First-principles data

## CdZn3Se2Te2 (R3m), +2.25% uniaxial strain along [11-20]
WC results
E<sub>strain</sub>: 2.015 meV per atom
longitudinal stress in uniaxial tension (+) or compression (−): 1.061 GPa

## BaCdPH (R-3m)
DFT (r2SCAN) results
m*<sub>DOS</sub> (electrons): 0.84 m0
CB effective density of states at room temperature: 1.9e+19 per cm³
splitting between the lowest and second-lowest conduction bands: 1.12 eV
hole effective mass: 0.50 m0
m<sub>dh</sub>*: 1.1 m0
VB effective density of states at room temperature: 2.8e+19 per cm³

## paraelectric antimony sulfide iodide
r2SCAN with spin–orbit coupling results
a-axis Seebeck coefficient α<sub>a</sub> (undoped, T = 900 K): 158 uV/K
undoped thermopower at 900 K with ∇T along b: -599 uV/K
undoped c-axis Seebeck coefficient at 900 K: -325 uV/K

## scheelite strontium tungsten oxide, valence-band holes
PBEsol on HSE06 bands with spin–orbit coupling results
remark: The power factor isn't converged with the carriers' mesh of wavevectors; At their thermal speed the carriers would travel less than 0.5 nm between collisions, so transport in bands, which the calculation assumes, doesn't hold
300 K effective mass for conductivity in the a direction: 2.8 m0
c-axis conductivity mass at room temperature: 10 m0

## ZnAu<sub>2</sub>Ti (P4/mmm, #123)
DFT (r2SCAN) results
on-site magnetic moment m_Ti: 0.83 Bohr magnetons

## F-43m BP(110) on R-3m AgInO2(01-12)
r2SCAN+rVV10 results
W<sub>sep</sub>: 2.09 J m⁻²
minimum distance across the interface d<sub>min</sub>: 1.41 Å
interfacial dipole: 0.87 eV

## molybdenite (molybdenum(IV) sulfide) (P6<sub>3</sub>/mmc, #194)
DD-RSH-CAM with spin-orbit coupling results
computed band gap: 1.5 eV

## Ba2W2N5 (C2/m)
DFT (r2SCAN) results
average volume per atom: 17 Å3/atom

## ZrTiSnC (P63mc)
DFT (r2SCAN) results
orbital-resolved DOS at E<sub>F</sub> for Zr 4d (eV⁻¹ per Zr atom): 0.57
orbital-resolved DOS at E<sub>F</sub> for Ti 3d (eV⁻¹ per Ti atom): 0.75
orbital-resolved DOS at E<sub>F</sub> for Sn 5s (eV⁻¹ per Sn atom): 0.020
orbital-resolved DOS at E<sub>F</sub> for Sn 5p (eV⁻¹ per Sn atom): 0.22
orbital-resolved DOS at E<sub>F</sub> for C 2p (eV⁻¹ per C atom): 0.057

## PuTlLi<sub>2</sub>O<sub>6</sub> (R3, #146)
hybrid DFT (HSE06) results
computed lowest direct bandgap: 2.42 eV

## Ba5Sr2Ta3O15 (I4)
DFT (r2SCAN) results
μ_0M_s: 0.030 T
spin polarization P at the Fermi energy: -95 %

## Al(100) on a PbTe(100) substrate
r2SCAN+rVV10 with HSE06 band edges results
remark: this method failed a lab check: a barrier's change between two metals on one substrate
hole Schottky barrier: 0.616 eV

## AlCuNi<sub>3</sub>La (P2/m, #10)
DFT (r2SCAN) results
computed band gap: 0.0 eV

## TiAg<sub>4</sub>Se<sub>4</sub> (I-42m, #121), valence-band holes
r2SCAN with spin–orbit coupling results
remark: The undoped crystal's own electrons and holes change the coefficient by 10 μV/K or more up to 10¹⁸ per cm³ at 900 K, and the second set's often at heavier doping and lower temperature too. Those values hang on the gap, and on giving electrons and holes the same relaxation time. r2SCAN usually makes a gap too narrow
largest ratio of power factor to scattering time at room temperature: 9.8 ×10¹⁰ W/(m K² s)
largest ratio of power factor to scattering time at 600 K: 26 ×10¹⁰ W/(m K² s)
largest ratio of power factor to scattering time at 900 K: 42 ×10¹⁰ W/(m K² s)

## BiLiCs<sub>2</sub> (P6<sub>3</sub>/mmc, #194), temperature: 300
Boltzmann equation in PET-MAD, on a structure that the potential relaxed and DFT didn't results
directionally averaged lattice contribution to the thermal conductivity at room temperature (MLFF + BTE): 0.60 W/(m K)
BTE-calculated κ<sub>latt</sub> in the direction of easiest heat flow at room temperature (ML interatomic potential): 0.66 W/(m K)
Boltzmann-transport lattice thermal conductivity κ<sub>l</sub> along the poorest-conducting direction at room temperature from a machine-learned force field: 0.57 W/(m K)
MLIP-based Boltzmann-transport lattice thermal conductivity anisotropy (highest/lowest direction) at room temperature: 1.16
average isotopically pure lattice thermal conductivity at room temperature (BTE, machine-learning potential): 0.60 W/(m K)
mean relative phonon linewidth at room temperature (BTE, machine-learning potential): 6.67 %

## C<sub>10</sub>H<sub>10</sub>Br<sub>2</sub>Cu<sub>2</sub>N<sub>2</sub> (P-1, #2)
r2SCAN+rVV10 results
hole eff. mass (2° from c): 2.7 m0

## anticotunnite dimagnesium silicide, Mg<sub>i</sub> migration, path: the easiest
r2SCAN on a learned potential's paths results
migration barrier: 0.11 eV

## Ru<sub>5</sub>CoTa<sub>2</sub> (I4/mmm, #139), external pressure of 6 GPa
DFT (r2SCAN) results
cell length a: 5.392 Å
cell parameter along the c axis: 7.609 Å
D<sub>calc</sub>: 13.91 g/cm3
average nearest-neighbor distance: 2.693 Å
minimum distance from Ru to its nearest neighbors: 2.693 Å
maximum distance from Ru to its first-shell neighbors: 2.696 Å

## β-PbO2 (P42/mnm), +3% biaxial strain in the (001) plane
hybrid DFT (HSE06) results
computed smallest direct gap: 0.389 eV
median energy of optical transitions: 5.339 eV

## B19 IrW
DFT (r2SCAN) results
shear modulus μ: 197 GPa
elastic modulus (E): 499 GPa

## Mn2CoSb (Imm2)
DFT (r2SCAN) results
average volume per atom: 15 Å3/atom

## Sc<sub>2</sub>O<sub>5</sub>Se (P2<sub>1</sub>/c, #14), electron carriers
HSE06 with spin–orbit coupling results
Seebeck coefficient at 600 K and a carrier concentration of 1e+18 cm⁻³: -664 uV/K
Seebeck coefficient at 600 K and a carrier concentration of 1e+19 cm⁻³: -466 uV/K
Seebeck coefficient at 600 K and a carrier concentration of 1e+20 cm⁻³: -271 uV/K
Seebeck coefficient at 600 K and a carrier concentration of 1e+21 cm⁻³: -97 uV/K

## Al<sub>3</sub>Mg<sub>9</sub>Ca (C2/m, #12)
DFT (r2SCAN) results
ε<sub>2</sub> at 3 eV excluding the intraband (Drude) term: 5.9
ε<sub>2</sub> at 5 eV excluding the intraband (Drude) term: 1.6

## LaRh5Sn2 (Immm)
DFT (r2SCAN) results
DOS(E<sub>F</sub>) (with SOC): 0.69 per eV per atom

## Ho<sub>2</sub>Si<sub>4</sub>CN<sub>6</sub> (P2<sub>1</sub>/c, #14), point defect Va<sub>C</sub>, at the chemical potential limit most favorable to the defect
r2SCAN with HSE06 band edges results
remark: further charges may be stable
E<sub>form</sub> at the VBM (q = -2): 10.95 eV
E<sub>form</sub> at the VBM (q = -3): 15.32 eV
E<sub>form</sub> at the VBM (q = -4): 19.68 eV

## zinc-blende magnesium selenide (F-43m, #216), +1.2% equibiaxial strain in (111)
DFT-PBEsol results
E<sub>strain</sub>: 1.877 meV per atom
average in-plane stress (tensile positive): 0.975 GPa

## Y<sub>6</sub>AsP<sub>3</sub>S<sub>2</sub> (C2/m, #12)
DFT (r2SCAN) results
electric field gradient (EFG) V<sub>zz</sub> at arsenic nuclei: 1.52 ×10²¹ V/m²
η<sub>Q</sub>(As): 0.09
size of the As NMR quadrupolar coupling C<sub>Q</sub>: 11.5 MHz
highest zero-field quadrupole resonance frequency of the As nuclei: 5.73 MHz
electric field gradient (EFG) V<sub>zz</sub> at sulfur nuclei: 0.49 ×10²¹ V/m²
η<sub>Q</sub>(S): 0.40

## AgKF<sub>2</sub> (P6<sub>3</sub>/mmc, #194), +3% equibiaxial strain in (11-20)
DFT (r2SCAN) results
mean electronic dielectric constant ε<sub>∞</sub>: 2.546
directionally averaged long-wavelength refractive index: 1.595

## ZnDyCsS<sub>3</sub> (Cmcm, #63)
r2SCAN+rVV10 results
remark: 4f levels left out
computed band gap: 3.0 eV
experiment: band gap = 3.84 eV

## HgCs<sub>2</sub>GeSe<sub>4</sub> (I-42m, #121), -3.6% [110] uniaxial strain
DFT-PBEsol results
frequency of the lowest Γ-point optical mode (negative values denote imaginary frequencies): 34.43 cm⁻¹
mean electronic dielectric constant ε<sub>∞</sub>: 5.998
directionally averaged long-wavelength refractive index: 2.449

## BiLa<sub>3</sub>O<sub>2</sub> (I4/mmm, #139)
DFT (r2SCAN) results
unscreened Drude plasma frequency ħω_p: 3.51 eV
lowest bare plasma energy over all polarisations: 2.42 eV
lowest plasmon energy ħω_pl: 13.03 eV
fraction of incident sunlight absorbed by an opaque specimen: 58 %
visible light transmission (VLT) through a 10 nm film: 59 %
hyperbolic spectral bandwidth Δ(ħω): 0.00 eV

## C<sub>18</sub>H<sub>18</sub>SiSn (P-1, #2)
r2SCAN+rVV10 results
hole mass m<sub>h</sub> at 20° off the b-axis: 6.2 m0
effective mass of holes at an angle of 11° to [1−11]: 13 m0
effective mass of holes at an angle of 6° to [10−1]: 20 m0